* 4H SiC(11-20)/Pna21 CdP2(100): r2SCAN+rVV10 with HSE06 band edges band offset VBM(SiC) − VBM(CdP2) -0.70 eV, band offset CBM(SiC) − CBM(CdP2) 0.32 eV
* Fe2K2Br7 (space group P-1): r2SCAN+U+rVV10 energy above the convex hull 38 meV/atom, calculated density 3.42 g/cm^3
* Sc2La2BaO7 (space group P42/mnm): r2SCAN electron density-of-states effective mass 1.2 m0, 300 K effective density of conduction-band states NC 3.3e+19 per cm³, energy separation between the two lowest conduction bands 0.00 eV, hole effective mass 7.0 m0, hole density-of-states effective mass 10 m0, effective valence band density of states (300 K) 7.9e+20 per cm³
* Pd2B (space group Pnnm): r2SCAN atomic volume 12.7 Å³/atom; vs expt.: volume = 12.47 Å³/atom (diffraction)